- FeCoAlB₂ (Amm2): DFT (r2SCAN) bulk modulus 218 GPa
- Ti4CoSi (I422): DFT-PBEsol bulk modulus 150 GPa
- Y₂₄Cu₇CoO₄₈ (P-1): r2SCAN+U bulk modulus 151 GPa
- NiNb2O6 (C2/c): r2SCAN+U bulk modulus 44 GPa
- MgZr3C (Cmcm): DFT (r2SCAN) bulk modulus 100 GPa
- Co₈AgPd (C2/m): MACE-MPA-0 (machine-learned potential) bulk modulus 165 GPa
- Sc8CP3S4 (R-3m): DFT (r2SCAN) bulk modulus 108 GPa
- Mn2Fe3Be (P63/mmc): DFT (r2SCAN) bulk modulus 107 GPa
- Au6NiBi (P4/mmm): DFT (r2SCAN) bulk modulus 126 GPa
- Zn₃BeSe₄ (I-42m): r2SCAN+rVV10 bulk modulus 71 GPa
- gamma-Ge₃N₄: revTPSS bulk modulus 234 GPa [experimental value: bulk modulus 296 GPa (γ)]
- CaGdTiNbO7 (Imma): DFT (r2SCAN) bulk modulus 178 GPa
- ScCrCo₂Sb₂ (Pmn2₁): DFT (r2SCAN) bulk modulus 97 GPa
- Mg₃V₂O₈ (Cmce): r2SCAN+rVV10 bulk modulus 123 GPa
- SrZrO3 (P63/mmc): DFT (r2SCAN) bulk modulus 123 GPa [experimental value: SrZrO3 (Pnma): bulk modulus 157 GPa (powder, quoted from McKnight et al. and Knight and Bull)]
- La₂IrGe (P2₁/m): DFT (r2SCAN) bulk modulus 71 GPa